First-principles data

crystal & space group & functional & V/N [Å³ per atom] & experiment \\
\hline
In1 Mg1 Pd1 & I4mm & r2SCAN meta-GGA & 18.0 & - \\
Au5 W1 & R32 & r2SCAN meta-GGA & 17.1 & - \\
Ag2 O1 Rb6 & P6$_3$mc & r2SCAN meta-GGA & 43.0 & - \\
NiMnO2 & R-3m & r2SCAN+U & 10.0 & - \\
LiMn(SO4)(OH) & P21/c & r2SCAN+U & 10.6 & volume = 10.56 Å³/atom (diffraction) \\
Ca8In2SiN4 & Ibam & r2SCAN meta-GGA & 22.6 & - \\
Li3In17N18 & Pm & r2SCAN meta-GGA & 14.8 & - \\
K2AgMoBr6 & R-3m & r2SCAN+U+rVV10 & 31.2 & - \\